{"compound": "ScAlO3 perovskite", "space_group": "Pnma", "method": "PBE0", "theoretical VBM–CBM gap [eV]": 7.38}
{"compound": "rubidium thallium cadmium oxide RbTlCdO2", "space_group": "C2/m", "method": "HSE", "theoretical VBM–CBM gap [eV]": 2.10}
{"compound": "manganese silver indium selenide MnAgIn2Se4", "space_group": "I-42m", "method": "HSE", "theoretical VBM–CBM gap [eV]": 0.00}
{"compound": "C11H11NO5Zn", "space_group": "P21", "method": "HSE", "theoretical VBM–CBM gap [eV]": 5.07}
{"compound": "intermetallic FePt4Zn", "space_group": "P4/mmm", "method": "rev-vdW-DF2", "theoretical VBM–CBM gap [eV]": 0.00}
{"compound": "zircon-type LuO4P", "experiment": "optical gap = 8.6 eV (host exciton creation energy)", "method": "revPBE+D3", "theoretical VBM–CBM gap [eV]": 6.10}
{"compound": "magnesium mercury oxide Mg4HgO5", "space_group": "C2/m", "method": "GW (G₀W₀@r²SCAN)", "theoretical VBM–CBM gap [eV]": 3.57}
{"compound": "Cu5Zn7Ga", "space_group": "Imm2", "method": "r²SCAN", "theoretical VBM–CBM gap [eV]": 0.00}